First-principles data

HISS gives Cd3Zn2Se2Te3 (space group R3m) a calculated direct band gap of 1.326 eV. HSE06 predicts that CuSc2AlO5 (space group P3m1) has a calculated direct band gap of 1.488 eV and a median photon energy of the optical transitions of 9.010 eV. HSEsol predicts that an atomically thin sheet of Li2HfBr6 (space group P-31m) (2 layers) has a calculated direct band gap of 4.520 eV. HSE06+D3 gives C5N4 (space group R3c) (+1% biaxial strain in the (11-20) plane) a calculated direct band gap of 7.700 eV, a median photon energy of the optical transitions of 10.38 eV, an elastic strain energy of -0.138 meV per atom and an average in-plane normal stress (+ tensile, − compressive) of 0.234 GPa. When BN (hexagonal (h-BN), P63/mmc) is measured, the smallest direct gap is 6.45 eV (film, doped, 300 K, photocurrent excitation spectroscopy). DD-RSH-CAM gives r-BN (space group R3m) (-1% uniaxial strain along [11-20]) a calculated direct band gap of 7.316 eV. HSE06 predicts that Rb2AuI3Br2 (space group P-1) has a calculated direct band gap of 0.697 eV. HSE06+D3 gives C3H7PO2 (space group P-1) a calculated direct band gap of 5.739 eV and a directionally averaged hole effective mass (harmonic mean) of 2.677 m_0. DD-RSH-CAM gives CdZn3SSe3 (space group P3m1) (on the lattice of MgZn3SSe3) a calculated direct band gap of 2.479 eV. DSH gives ZrGeO4 (space group I41/a) (-1.5% biaxial strain in the (001) plane) a calculated direct band gap of 7.485 eV. HISS gives MgZn5O6 (space group C2/m) a calculated direct band gap of 4.194 eV. HSE06@PBE predicts that BaAlGeH (space group P3m1) (+0.5% uniaxial strain along [0001]) has a calculated direct band gap of 1.630 eV. PBEsol predicts that SnSiN2 (space group Ima2) has a calculated direct band gap of 1.627 eV. GW (G0W0 from HSE06) gives ZnIn2ZrN4 (space group I-4) (on the lattice of ZnSc2ZrN4) a calculated direct band gap of 3.177 eV. r²SCAN gives Ge5SSe3Te (space group R3m) (at 8 GPa) (remark: doubtful: the gap is so narrow that the bands may be crossed or inverted) a calculated direct band gap of 0.156 eV. r²SCAN gives MgGa2SeS2Te (space group P1) a calculated direct band gap of 2.460 eV. PBEsol gives Cs4Au4Se2TeS (space group Imm2) a calculated direct band gap of 1.850 eV. r²SCAN gives Al4P3Sb (space group Amm2) (+2% uniaxial strain along [100], other dimensions held) a calculated direct band gap of 0.964 eV. Measurements on unstrained ZnIn2Se4 (phase not stated) find a smallest direct gap of 2.0 eV. HSE06+D3 predicts that ZnIn2Se4 (space group R3m) (+1% biaxial strain in the (0001) plane) has a calculated direct band gap of 0.790 eV, an elastic strain energy of 1.688 meV per atom and an average in-plane normal stress (+ tensile, − compressive) of 1.086 GPa. Measurements on MgZn2O3 (alloy, P63mc) find a band gap of 3.99 eV (film, optical transmission). DD-RSH-CAM predicts that MgZn2O3 (space group I4/mmm) has a calculated direct band gap of 5.540 eV. HISS predicts that the (11-20) facet of K2Na2HgAs2 (space group R-3m) (13.3 Å film) has a calculated direct band gap of 1.199 eV. M11 gives alpha-SeO2 a calculated direct band gap of 10.73 eV. When unstrained ZnSnSb2 (chalcopyrite, I-42d) is measured, the band gap is 0.4 eV (298 K). HSE06 gives ZnSnSb2 (space group I-42d) (+1.6% uniaxial strain along [110]) a calculated direct band gap of 0.405 eV. In experiments on In3PAs2 (alloy, F-43m), the band gap is 0.7 eV (0 K, transmission edge and photoluminescence). B3LYP predicts that In3PAs2 (space group Cmc21) has a calculated direct band gap of 1.025 eV. When Al2Se3 (defect wurtzite, P63mc) is measured, the band gap is 3.1 eV (300 K). HSE06 predicts that Al2Se3 (space group Imm2) has a calculated direct band gap of 2.510 eV and a directionally averaged hole effective mass (harmonic mean) of 0.877 m_0.